Within DD-r²SCANH with spin-orbit coupling, Ba2ZnN2 (I4/mmm) is found to have a calculated electronic band gap of 1.5 eV. Within HSE06@PBE, Sn3GeO8 (Immm) is found to have a calculated electronic band gap of 3.0 eV. PtI2 (Pnnm) was studied in HSE06, where its calculated electronic band gap equals 2.0 eV. cubic KTO (-2.4% biaxial strain in the (001) plane) was studied in PBE0@PBE, where its calculated electronic band gap equals 4.6 eV. In the lab, unstrained KTaO3 (Pm-3m) shows a band gap of 3.55 eV (295 K, spectroscopic ellipsometry). Within HSE06, Cu2Se3Si (Cc) is found to have a calculated electronic band gap of 1.5 eV. LiFe5O8 (lithium ferrite) (R-3m) was studied in HSE06, where its calculated electronic band gap equals 2.4 eV. In experiments on Li0.5Fe2.5O4 (alloy), the optical gap is 2.4 eV (absorption edge, (111) epitaxial film on sapphire). Within r²SCAN+rVV10, vacancy-ordered double perovskite cesium tin(IV) chloride is found to have a calculated electronic band gap of 3.1 eV. Experiment gives it an optical gap of 4.89 eV (powder, diffuse reflectance). Al3B2N6Y (Cm) was studied in PBE0@PBE, where its calculated electronic band gap equals 3.0 eV.